First-principles data

r2SCAN with independent particles and G0W0's gap, at 157 nm gives boron phosphate (P-43n) (gap: G0W0, wavelength: 157, thickness: 500) a refractive index at 157 nm, if that lies below the direct gap of 1.54 and a birefringence at 157 nm, if that lies below the direct gap of 0.000.
r2SCAN+rVV10 gives PbNb2CCl2 (P-3m1) a share of sunlight that a flat surface absorbs of 38 %, a plasmonic quality −ε1/ε2 at 633 nm of 0.17 and a reflectance at 633 nm of 48 %.
DFT-HSE06 gives Na2NiO2 (Immm) a theoretical least direct gap of 3.55 eV.
DFT-r2SCAN gives KOsCuP2 (I-4m2) a formation energy of -0.36 eV per atom.
RPBE against the same mixture gives Mg3B4O9 (C2/c) (compare: mixture) an energy in RPBE above the mixture of its competing phases of 45 meV per atom.
DFT-PBE gives cubic zinc sulphide ((001) in-plane biaxial strain of -1.5%) a hole mass (harmonic mean over directions) of 0.373 m_e, an energy relative to the unstrained cell of 2.274 meV/atom and a mean in-plane stress, positive in tension of -1.375 GPa. When unstrained ZnS (zincblende, F-43m) is measured, the hole mass is 0.59 m_e (300 K).
DFT-r2SCAN gives BaSi6N8 (Imm2) ((100) in-plane biaxial strain of -1%) a hole mass (harmonic mean over directions) of 1.798 m_e, an energy relative to the unstrained cell of 3.153 meV/atom and a mean in-plane stress, positive in tension of -3.960 GPa.
DD-RSH-CAM with spin-orbit coupling predicts that Ca2(PO4)I (Pbcm) has a theoretical band gap of 6.41 eV.
DFT-r2SCAN predicts that MnSnO4 (P2/c) has a volume of 10.4 Å³ per atom.
DFT-PBEsol predicts that La2NiPd5 (P4/mmm) has a logarithmic mean energy of the phonons that couple of 11.8 meV and a product of λ and the phonons' mean square energy of 26 meV².
PET-OMAD-S (machine-learned potential) gives KZnAs (P63/mmc) a shear modulus (Hill average) of 23.06 GPa, a Young's modulus (Hill average) of 57.03 GPa, an elastic constant C11 of 100.6 GPa, an elastic constant C12 of 32.25 GPa, an elastic constant C13 of 12.29 GPa and an elastic constant C33 of 44.05 GPa.
DFT-r2SCAN predicts that TlAcSe2 (P6_3/mmc) has a formation energy of -1.66 eV per atom.
DFT-r2SCAN predicts that Ba2ErRuO6 (Fm-3m) has a formation energy of -2.79 eV per atom.
PBE0 predicts that ceria (cerium dioxide) (Fm-3m) (pressurized to 2.5 GPa) has a theoretical smallest direct gap of 4.563 eV. In experiments on CeO2 (fluorite, Fm-3m) at ambient pressure, the smallest direct gap is 3.37 eV (powder, diffuse reflectance).
DFT-r2SCAN predicts that Pd5AlP (P4/mmm) has a formation energy of -0.68 eV per atom.
r2SCAN+U predicts that CaLa8Mn7O24 (P-1) has a largest atomic moment of 3.87 μB, a magnetisation of 0.63 T and a lead of parallel spins over the best other order of 29 meV per magnetic atom.